Calculated properties

crystal, symmetry, system, theory, remark, result, experiment
Cd₂Si₂AsP₃, No. 5, n-type conduction, r²SCAN + spin-orbit coupling, -, thermopower S with 1e+18 carriers/cm³ at 600 K -488 uV/K; thermopower S with 1e+19 carriers/cm³ at 600 K -297 uV/K; thermopower S with 1e+20 carriers/cm³ at 600 K -152 uV/K; thermopower S with 1e+21 carriers/cm³ at 600 K -68 uV/K, -
intermetallic ZrRhGa₄, No. 63, -, r²SCAN, -, real permittivity ε′ at 633 nm 4.3; imaginary dielectric function ε_2(633 nm) 28, -
"film of tetragonal AlGaAs₂ (112) [zincblende (110)] on tetragonal AlInP₂ (112) [zincblende (110)], coincidence cell 2", -, -, HSE06, not checked against measurements, VBM of the film relative to the substrate 0.40 eV; CBM of the film relative to the substrate -0.02 eV, -
Tb4Zr2N5, P-3m1, (0001) surface, r²SCAN, -, WF 4.0 eV, -
LaRhPtAs2, P4/nmm, -, r²SCAN, -, electric field gradient V_zz at La 0.91 ×10²¹ V/m²; η of the EFG at La 0.00; magnitude of C_Q(La) 4.51 MHz; La NQR frequency ν_NQR (highest line) 0.967 MHz; electric field gradient V_zz at Rh -6.91 ×10²¹ V/m²; η of the EFG at Rh 0.00, -
Ba5OSe4, I4, -, r²SCAN+rVV10 and r²SCAN, -, centre wavenumber of the strongest Raman band 82 1/cm; integrated intensity of the strongest Raman line as a percentage of the total 33; differential Raman cross section per unit volume of the strongest line 76 ×10⁻⁹ per cm per sr; Raman scattering efficiency integrated over the whole spectrum 230 ×10⁻⁹ per cm per sr; average electronic contribution to the dielectric constant 4.71, -
Pb₃ZrTi₂O₉ (lead zirconium titanium oxide), No. 8, Nb_{Zr} center, r²SCAN with HSE06 band edges, -, unpaired electron count at charge +1 0.00; unpaired electron count at charge 0 1, -
Ag₂CdO₄ (silver cadmium oxide), No. 141, -, r²SCAN, -, rms thermal displacement of Ag atoms parallel to c at 298 K 0.104 Å; Ag RMS displacement ⊥ c at 298 K 0.099 Å; rms thermal displacement of Cd atoms parallel to c at 298 K 0.107 Å; Cd RMS displacement ⊥ c at 298 K 0.121 Å; rms thermal displacement of O atoms parallel to c at 298 K 0.127 Å; O RMS displacement ⊥ c at 298 K 0.109 Å, -
intermetallic YCu₂Au₄Al, No. 166, -, r²SCAN, -, reflectance dip wavelength 510 nm; reflectance at the local minimum of the reflection spectrum 50 %, -
Zn₃SbI₃, No. 6, -, r²SCAN+rVV10, -, theoretical energy band gap 1.5 eV, -
Y₂CuAs₂ (yttrium copper arsenide), No. 194, -, r²SCAN, -, heat of formation -1.3 eV per atom, -
Zr₃AlN (zirconium aluminum nitride), No. 63, isolated As impurity, r²SCAN, it replaces Al; with a chemical potential of -1.34 eV for the replaced atom, enthalpy of dissolution of the solute from its elemental form -2.99 eV, -
CaInTaO₅ (calcium indium tantalum oxide), No. 15, -, r²SCAN, -, m_e*[010] 0.44 m₀; effective mass of electrons normal to the (100) plane 0.47 m₀; m_e* along c 0.79 m₀, -
TiCoZnAl, F-43m, -, r²SCAN, -, G-modulus 68.5 GPa; Young's modulus E 177 GPa; lateral contraction ratio ν 0.29; crystallographic density D_x 6.23 g/cm3; bulk modulus 139 GPa; universal anisotropy 1.9, -
Sr₂FeN₂ (strontium iron nitride), No. 12, -, r²SCAN, -, mean Fe spin magnetic moment including the spin polarization it induces 3.2 μB, -
InAlP₂ (001) covered by Au₃Cu, -, -, r²SCAN, -, interfacial energy γ 0.48 J/m2, -
intermetallic Zr₆WGa₂, No. 189, -, r²SCAN, -, "ε″ (interband, 0.5 eV) 104; ε″ (interband, 0.75 eV) 76; ε″ (interband, 1 eV) 52; ε″ (interband, 1.25 eV) 35; ε″ (interband, 1.5 eV) 25; ε″ (interband, 2 eV) 21", -
NbMoSe4, C2/m, "sheet, 2 layers", rVV10, -, cleavage energy E_cl 0.5 J/m2, -
YRu₂AlSi (yttrium ruthenium aluminum silicide), No. 107, -, HSE06, -, theoretical energy band gap 0.0 eV, -
Bi₂(SeO₃)₃, No. 14, Hᵢ center, r²SCAN with HSE06 band edges, -, (1−/1+) transition level above the valence band 2.97 eV; (1−/1+) transition level below the conduction band 1.80 eV, -
Mo₂TeSeS₂, No. 156, -, r²SCAN+rVV10, -, second-order elastic constant C11 188 GPa; second-order elastic constant C12 55.4 GPa; second-order elastic constant C13 11.4 GPa; second-order elastic constant C33 50.2 GPa; second-order elastic constant C44 15.6 GPa; second-order elastic constant C14 -0.1 GPa, -
CsErFeSe3, Cmcm, -, r²SCAN, 4f moments left out, site magnetic moment (max.) 3.28 μB; μ_0M_s 0.00 T; magnetic energy difference ΔE = E_other − E_FM (lowest-energy other order) -34 meV per magnetic atom, -
half-Heusler TiCoSb, -, -, B3LYP, -, Debye temperature 413 K, "Debye temperature 417 K (half-Heusler, from elastic constants, sound velocity measurement)"
BaRuB, P4/nmm, -, r²SCAN+rVV10, -, η of the EFG at Ba 0.00; η of the EFG at Ru 0.00, -